Calculated properties

QSGW predicts that PdSeS (P212121) has a least direct gap by QSGW of 1.37 eV. In experiments on PdSeS (alloy, Pbca), the band gap is 0.65 eV.